First-principles data

| compound | space group | system | functional | remark | result | experiment |
|---|---|---|---|---|---|---|
| YRu3AlSb | P-6m2 | - | hybrid DFT (HSE06) | doubtful | density of states within about 0.2 eV of the Fermi energy 0.459 states/eV per atom | - |
| Ti12Ga3Sb | Pmmm | - | DFT (r2SCAN) | - | enthalpy of formation -0.36 eV atom⁻¹ | - |
| americium(IV) oxide | I4_1/amd | - | WC | doubtful | density of states within about 0.2 eV of the Fermi energy 0.773 states/eV per atom; DOS spin polarization near E_F 100 % | - |
| La5Rh2Sb | I4/mcm | - | DFT (r2SCAN) | - | ω_p 2.03 eV; v_F,rms 2.46 ×10⁵ m/s; resistivity–mean free path product (ρλ) 32.1 ×10⁻¹⁶ Ω m²; minimum unscreened plasma frequency 1.55 eV; largest principal plasma frequency 2.23 eV; resistivity × MFP along the best axis 27.0 ×10⁻¹⁶ Ω m² | - |
| MgTi3Ni4 | R-3m | - | DFT (r2SCAN) | - | interband ε_2 at 3 eV 20; interband ε_2 at 5 eV 6.6 | - |
| NaLiPu2S4 | Cmcm | - | DFT (r2SCAN) | - | total magnetic moment per atom 0.00 μ_B/atom | - |
| Sr2MgSb2 | Cmc2_1 | self-trapped electron | r2SCAN+rVV10 | no self-trapped carrier was found | polaron stabilization energy 0.00 eV | - |
| TiNb3Mn4 | P4/mmm | - | DFT (r2SCAN) | - | color coordinate L* 84; CIE 1976 a* coordinate -1; b* (CIELAB color) 0.00; colour coordinate C* (CIELAB) 1 | - |
| YF3(010) [Pnma]/La2Hf2O7(110) [Fd-3m] stack | - | - | r2SCAN+rVV10 | - | W_sep 0.73 J/m²; d_min (film–substrate) 2.18 Å; potential step due to the interface dipole 0.84 eV | - |
| AlB2 | P6/mmm | - | DFT (r2SCAN) | - | total magnetic moment per atom 0.00 μ_B/atom | - |
| RbOs2O6 β-pyrochlore | - | - | DFT-PBEsol | - | mean atomic volume 14.3 Å3/atom | volume = 14.34 Å³/atom (2 K, diffraction) |
| benitoite-type BaSi4O9 | - | - | DFT (r2SCAN) | - | temperature derivative of the valence band maximum energy at room temperature without thermal expansion 0.43 meV/K; zero-point renormalization of the valence band maximum at fixed lattice parameters 393 meV; phonon-induced shift of the valence band top at room temperature in a fixed cell 466 meV | - |